DFT results

Q: What does PET-MAD-S 1.6 (machine-learned potential) give for MoNb4N5 (P-6m2)?
A: The volume is 10.8 Å³/atom.

Q: What does DFT (r2SCAN) give for YTaN2 (Pnma)?
A: The volume is 12.5 Å³/atom.

Task: estimate the DFT (r2SCAN) result for Na2Ti3O7 (P2_1/m).
Answer: volume 12.1 Å³/atom
As measured, it has a volume of 12.16 Å³/atom (diffraction).

Q: What does vdW-DF3-opt2 give for Sn2TiSe4Te2 (C2/m) (remark: doubtful: this method may have relaxed the cell to another structure than the given one)?
A: The volume is 27.1 Å³/atom.

Q: What does DFT (r2SCAN) give for D019 Ni3In (under uniaxial strain of -0.8% in the [1-100] direction)?
A: The volume is 12.6 Å³/atom.

Task: estimate the DFT (r2SCAN) result for Zr2InAl2 (P4/mbm).
Answer: volume 19.9 Å³/atom

Task: estimate the r2SCAN+U+rVV10 result for Na2PbMnCl6 (R3).
Answer: volume 25.3 Å³/atom

Task: estimate the DFT (r2SCAN) result for LaIrB (P4_2/mmc).
Answer: volume 20.6 Å³/atom

Task: estimate the SOGGA11 result for RbAgC2 (P4/mmm) (remark: doubtful: it relaxed to a cell whose proportions differ from the given one's by over 8%).
Answer: volume 33.6 Å³/atom

Task: estimate the r2SCAN+rVV10 result for AgMgCl4 (P21/c).
Answer: volume 22.8 Å³/atom

Task: estimate the DFT-PBEsol result for MgPb6S7 (C2/m).
Answer: volume 24.7 Å³/atom

Task: estimate the DFT (r2SCAN) result for Zr2Ta4C3P3 (C2/c).
Answer: volume 14.1 Å³/atom

Task: estimate the DFT (r2SCAN) result for CaV3Sb4 (Fmmm).
Answer: volume 21.6 Å³/atom

Task: estimate the HSE06+D3 result for CdIn2SiSb4 (I-42m).
Answer: volume 31.0 Å³/atom

Task: estimate the DFT (r2SCAN) result for LiSH (Ama2).
Answer: volume 15.7 Å³/atom
In experiments on it, the volume is 15.90 Å³/atom (diffraction).

Q: What does TM give for Ni2CuAl (Pmmm)?
A: The volume is 11.2 Å³/atom.